auricupride (Cu3Au): calculated and measured properties

Lattice constant a. Calculations give 3.735 Å with r²SCAN, 3.783 Å with optB88-vdW, 3.714 Å with PBEsol, 3.719 Å with r2SCAN+D4, 3.671 Å with LDA, 3.719 Å with PBE+D3, 3.751 Å with optB86b-vdW, 3.689 Å with revPBE+D3, 3.843 Å with B3LYP, 3.715 Å with OFR2, 3.77 Å with PBE0, 3.782 Å with PBE, 3.709 Å with revTPSS and 3.771 Å with HSE06. Experiment gives 3.748 Å (Cu3Au I, 291 K, X-ray diffraction) and 3.75 Å (L1_2).

Band gap. Calculations give 0.00 eV with r2SCAN-L, 0.00 eV with LDA, 0.00 eV with PBEsol, 0.00 eV with r2SCAN+SOC, 0.00 eV with PW91, 0.00 eV with BLYP, 0.00 eV with PBEsol+D3, 0.00 eV with PBE, 0.00 eV with PBE+D3(BJ), 0.00 eV with HSE06, 0.00 eV with PBE+SOC, 0.00 eV with revPBE, 0.00 eV with r²SCAN and 0.00 eV with OFR2. Experiment gives 0 eV (a metal, no gap).

Electron-phonon coupling. Calculations give 0.14 with linear response in PBEsol. Measurements give 0.13 (ordered, 4.2 K, ordered (annealed) alloy, point-contact lambda derived from spectra, point-contact spectroscopy).

Heat capacity at 300 K. Calculations give 99.2 J/(K mol AuCu3) with PET-OMAD-S (machine-learned potential) and 98.6 J/(K mol AuCu3) with PBEsol. Experiment gives 24.5 J/(mol K) for Cu0.75Au0.25 (heat capacity, 298.15 K, isothermal calorimetry).

Volume. Calculations give 13.52 Å³/atom with PBE, 12.76 Å³/atom with MS2, 13.97 Å³/atom with BEEF-vdW, 13.02 Å³/atom with r²SCAN, 13.86 Å³/atom with LAK, 13.39 Å³/atom with PBE0, 13.37 Å³/atom with r2SCAN-L, 13.6 Å³/atom with MACE-MPA-0 (machine-learned potential), 12.4 Å³/atom with LDA, 12.81 Å³/atom with PBEsol, 12.95 Å³/atom with vdW-DF-cx, 13.41 Å³/atom with HSE06, 14.96 Å³/atom with vdW-DF2 and 13.03 Å³/atom with vdW-DF3-opt2. Experiment gives 13.08 Å³/atom (diffraction).

Debye temperature. Calculations give 291 K with r²SCAN, 283 K with PET-MAD-S 1.6 (machine-learned potential), 273 K with PBE, 296 K with SCAN, 302.8 K with PBEsol, 281 K with PET-OMAD-S (machine-learned potential), 305.3 K with LDA, 263 K with revPBE, 293.5 K with WC, 275 K with rev-vdW-DF2, 261 K with optB88-vdW, 254 K with BEEF-vdW, 266 K with HSE06 and 280 K with optB86b-vdW. Measurements give 285 K (calorimetric, low-temperature limit).